Calculated properties

Task: estimate the HSE06+D3 result for orthorhombic Cl [Cmce, orthorhombic] (+1.5% axial strain in the [100] direction) (remark: doubtful: the cell may not be fully relaxed).
Answer: volume 32.0 Å³/atom
In experiments on unstrained Cl (Cmce), the volume is 28.35 Å³/atom (100 K, diffraction).

Q: What does HSE06 give for orthorhombic Ru2Ge3?
A: The volume is 14.9 Å³/atom.
In experiments on it, the volume is 15.11 Å³/atom (diffraction).

Q: What does r2SCAN give for tetragonal Hf2ZrCu [P4/mmm, tetragonal]?
A: The volume is 19.7 Å³/atom.

Task: estimate the PBEsol result for tetragonal Ca4Sn3O10 [I4/mmm, tetragonal].
Answer: volume 13.3 Å³/atom

Q: What does r2SCAN+U give for Sr2NiNbO6 [C2/m]?
A: The volume is 12.1 Å³/atom.

Q: What does PET-OMat-S (machine-learned potential) give for RbMgAgTe2 [I-4m2] (-1% uniaxial strain along [001])?
A: The volume is 32.8 Å³/atom.

Q: What does PET-OMat-S (machine-learned potential) give for tetragonal AgCuMgSiTe4 [I-4, tetragonal]?
A: The volume is 30.1 Å³/atom.

Task: estimate the LDA result for tetragonal ordered CoNiGe0.5Si0.5 [P4mm, tetragonal] (remark: doubtful).
Answer: volume 11.1 Å³/atom

Task: estimate the r2SCAN+rVV10 result for tetragonal AgAl3Sb2Te2 [P-4m2, tetragonal].
Answer: volume 29.8 Å³/atom

Q: What does HSE06 give for monoclinic ordered Rb0.5Li0.5HBrCl [C2, monoclinic] (-2.4% axial strain in the [010] direction)?
A: The volume is 26.6 Å³/atom.

Q: What does r2SCAN give for tetragonal TiPdSi2 [P4/mmm, tetragonal] (+2% (001) biaxial strain)?
A: The volume is 14.3 Å³/atom.

Task: estimate the rVV10 result for monoclinic CdSbO2F [P2_1/m, monoclinic] (-0.5% (100) biaxial strain).
Answer: volume 16.0 Å³/atom

Task: estimate the r2SCAN result for tetragonal Ti5MnSb2 [I4/mcm, tetragonal].
Answer: volume 17.7 Å³/atom

Q: What does r2SCAN+rVV10 give for tetragonal Cu2ZrO4 [I4_1/a, tetragonal]?
A: The volume is 10.1 Å³/atom.

Task: estimate the r2SCAN result for orthorhombic Cd2TiSe2S2 [Fmm2, orthorhombic].
Answer: volume 27.5 Å³/atom

Task: estimate the HSE06 result for orthorhombic WB4 [Immm, orthorhombic].
Answer: volume 8.5 Å³/atom
Experimentally, WB4 (P63/mmc) has a volume of 7.42 Å³/atom (diffraction).

Task: estimate the r2SCAN+D4 result for orthorhombic ordered In0.75Ga0.25As [Pmm2, orthorhombic].
Answer: volume 26.7 Å³/atom

Task: estimate the r2SCAN result for orthorhombic SrCaPt2Ga [Imm2, orthorhombic] (-1% (010) biaxial strain).
Answer: volume 22.1 Å³/atom

Task: estimate the r2SCAN result for La3FeAu [C2/m].
Answer: volume 28.9 Å³/atom

Q: What does r2SCAN give for tetragonal BaB2C2 [I4/mcm, tetragonal]?
A: The volume is 13.3 Å³/atom.

Q: What does CHGNet 0.3.0 (machine-learned potential) give for orthorhombic ScRh4In3 [Pmmm, orthorhombic]?
A: The volume is 17.1 Å³/atom.

Q: What does PBEsol give for tetragonal ZrNi2Ge2 [I4/mmm, tetragonal]?
A: The volume is 14.5 Å³/atom.

Task: estimate the revM06 result for rock-salt SnSe (+1.5% (111) biaxial strain).
Answer: volume 27.7 Å³/atom
As measured, unstrained SnSe (Fm-3m) has a volume of 27.27 Å³/atom (diffraction).

Task: estimate the r2SCAN+SOC result for In3GaN3Sb [Pmm2].
Answer: volume 17.7 Å³/atom